Simulation summary

orthorhombic Ta2ZrSi6 (tantalum zirconium silicide) in C222, No. 21 | HSE06 | electronic density of states near the Fermi level (within about 0.2 eV): 0.176 states/eV per atom
HgIn2S4 thiospinel | r²SCAN+D4 | heat of formation: -0.66 eV/atom
diamond-cubic Ge, As–Sb complex (As_{Ge}–Sb_{Ge}) | HSE06 | (0/2+) level relative to the valence band maximum: 0.46 eV | (0/2+) level's depth below the conduction band minimum: 0.29 eV
YCoPdGe2 in I-4m2 | r2SCAN | largest on-site spin moment (sphere-integrated): 1.56 Bohr magnetons
Cr2B3 in Cmcm | PBEsol | heat of formation: -0.48 eV/atom
RbLi2VSe4 in I-42m | r²SCAN+rVV10 | m_e* in the ab plane: 2.1 mₑ | c-axis electron effective mass: 0.92 mₑ
trigonal Al2TaC3 (aluminum tantalum carbide) in P-3m1, No. 164 | PBEsol | C33: 385.2 GPa | C44: 88.26 GPa | VRH Poisson's ratio: 0.286 | aggregate compressional wave velocity V_P: 7.204 km/s | polycrystalline shear wave velocity: 3.945 km/s | θ_D from the mean sound velocity: 604.3 K
Y2SbAs in P4/mmm | LAK | cell volume per atom: 28.4 Å3/atom
tetragonal intermetallic Sr2Ag3ZnGa4 in P-4m2, No. 115 | r2SCAN | cell volume per atom: 21.5 Å3/atom
orthorhombic SrZnS2 (strontium zinc sulfide) in Pnma, No. 62 | r2SCAN | electron DOS effective mass: 0.91 mₑ | effective density of states for electrons at T = 300 K: 2.2e+19 cm^-3 | CB1–CB2 separation: 0.13 eV | hole effective mass m_h*: 2.6 mₑ | hole density-of-states effective mass: 5.1 mₑ | effective density of states at the valence band edge at 300 K: 2.9e+20 cm^-3
cubic MgZr3C (magnesium zirconium carbide) in Pm-3m, No. 221 | WC | lowest zone-center optical phonon frequency (negative if imaginary): 173.3 cm^-1
WPt5 in P-62m, +2% uniaxial strain along [1-100] | OFR2 | electronic density of states near the Fermi level (within about 0.2 eV): 1.069 states/eV per atom | elastic strain energy: 4.644 meV per atom | tension-positive uniaxial stress: 4.790 GPa
hexagonal intermetallic Hf3Ti2Al3 in P63/mcm, No. 193 | r2SCAN | elastic stiffness constant C11: 230 GPa | elastic stiffness constant C12: 90.6 GPa | elastic stiffness constant C13: 56.8 GPa | elastic stiffness constant C33: 214 GPa | elastic stiffness constant C44: 75.7 GPa
orthorhombic intermetallic TaRh in Pmma, No. 51 | optB88-vdW (remark: doubtful: it includes the strain energy of another functional's geometry) | heat of formation: -0.47 eV/atom
monoclinic ZrO2 in P21/c, Al on Zr's site next to Ca on Zr's site | HSE06 (remark: shallow levels aren't counted) | most negative stable charge state: -3 e
monoclinic Na3NbO4 (sodium niobium oxide) in C2/m, No. 12 | r2SCAN | Pugh's ratio B/G: 1.51 | v_l: 6.04 km/s | shear wave velocity: 3.59 km/s | average elastic wave velocity v_m: 3.97 km/s | Θ_D: 515 K | minimum lattice thermal conductivity κ_min: 1.4 W/mK
monoclinic IrSb2 (iridium antimonide) in P21/c, No. 14 | GW (G₀W₀@r²SCAN) | calculated energy gap: 0.81 eV; vs experiment: band gap 0.98 eV (polycrystal, from high-temperature transport measurements)
rhombohedral B7P2As3Sb2 in R3m, No. 160 | PBEsol | calculated widest band gap in the vicinity of the Fermi level: 0.277 eV | calculated E_LUMO − E_HOMO: 0.277 eV
C8H8DyNO9 in P-1 | r²SCAN+rVV10 | bulk modulus K: 34 GPa
monoclinic Tl3PuBr6 (thallium plutonium bromide) in P21/c, No. 14 | r²SCAN+U | cell volume per atom: 37.2 Å3/atom
monoclinic Y2FeCoGe4 (yttrium iron cobalt germanide) in C2, No. 5, +0.75% biaxial strain parallel to (001) | HSE06 | electronic density of states near the Fermi level (within about 0.4 eV): 0.454 states/eV per atom
NbV5Ru6 in Cmmm | r2SCAN | Drude plasma frequency: 4.46 eV | rms Fermi velocity ⟨v_F²⟩^(1/2): 3.22 ×10⁵ m/s | ρλ: 9.34 ×10⁻¹⁶ Ω m² | ω_p,min: 4.21 eV | maximum plasma frequency: 4.68 eV | ρλ product along the best axis: 8.46 ×10⁻¹⁶ Ω m²
monoclinic Sc5GeS5 in C2/m, No. 12 | r2SCAN | bulk modulus K: 83 GPa
Ni3S2 in R32 | r2SCAN | (1/ρ)(dρ/dT) at 300 K: 0.40 % per K | specific electrical resistance at 77 K: 1.7 μΩ cm | 300 K resistivity of a 8 nm line along the most conductive of the three axes: 35 μΩ cm | current-weighted MFP at 300 K: 11 nm | τ_Drude (300 K): 27 fs | electronic thermal conductivity from the Wiedemann–Franz law at 300 K: 40 W/mK
rhombohedral intermetallic Sc4Pd2CuAl in R-3m, No. 166 | r2SCAN | cell volume per atom: 18.1 Å3/atom
F-43m BAs (110) deposited on P-6m2 GaSe (0001) | r²SCAN+rVV10 with HSE06 band edges | ΔE_v (BAs relative to GaSe): 0.22 eV | ΔE_c (BAs relative to GaSe): 0.19 eV
tetragonal intermetallic CaCuIn5 in P4/mmm, No. 123 | r2SCAN | bulk modulus K: 52 GPa
CrVO4-type InPO4, In self-interstitial (In_{i}) | r²SCAN with HSE06 band edges (remark: further charges may be stable) | ZPL energy for hole capture by the +1 charge state: 3.05 eV | Franck-Condon shift d_FC for capture of a hole by a center of charge +1: 1.26 eV | ⟨ħω⟩ (h⁺ capture, initial q = +1): 62 meV | lower limit of the Huang-Rhys parameter for hole capture at q = +1: 20.3 | classical barrier ΔE_b for non-radiative hole capture in the +1 charge state: 0.64 eV | peak photon energy emitted if hole capture by the +1 charge state is radiative: 1.79 eV
Ni7ZnP2 in I4/mmm | r2SCAN | Ni 3d projected DOS at the Fermi level (states/eV per Ni atom): 0.51 | Zn 3d projected DOS at the Fermi level (states/eV per Zn atom): 0.018 | P 3p projected DOS at the Fermi level (states/eV per P atom): 0.35
monoclinic MgAl6O10 (magnesium aluminum oxide) in Cm, No. 8 | r2SCAN (remark: signs depend on the cell's orientation) | electro-optic coefficient r42: -0.01 pm/V | electro-optic coefficient r53: -0.01 pm/V | electro-optic coefficient r62: 0.00 pm/V | electro-optic coefficient r21: 0.00 pm/V
tetragonal intermetallic RhHg2 in P4/mmm, No. 123, substitutional Cd impurity at the Hg site (Cd_{Hg}), substitution level 1/16 | TM | electronic density of states near the Fermi level (within about 0.4 eV): 0.419 states/eV per atom
Fm-3m Cu (110) deposited on Pna21 BiInO3 (010) | r²SCAN+rVV10 (remark: this method failed a lab check: work of separation) | ideal work of separation (W_sep): 1.52 J m-2